WAlO₄ (space group C2/m) (+1% isotropic strain within the (001) plane) was studied in DFT-HSE06, where its cell parameter a equals 9.187 Å, its lattice parameter b equals 5.764 Å, its cell length c equals 4.509 Å, its density equals 7.652 g/cc, its mean NN distance equals 1.900 Å and its shortest O–neighbor distance in the first coordination shell equals 1.889 Å. In experiments on WAlO4 (C2/m), a = 9.069, b = 5.705, c = 4.541 Å (X-ray diffraction, on the paper's own axes). In experiments on unstrained WAlO4 (C2/m), the density is 7.69 g/cm³ (single crystal).
SrSbAsO₆ (space group P312) was studied in DFT-r2SCAN, where its cell parameter a equals 5.091 Å, its cell length c equals 5.426 Å, its density equals 5.184 g/cc, its mean NN distance equals 1.942 Å, its shortest Sb–neighbor distance in the first coordination shell equals 1.988 Å and its distance from Sb to its farthest first-shell neighbor equals 1.988 Å.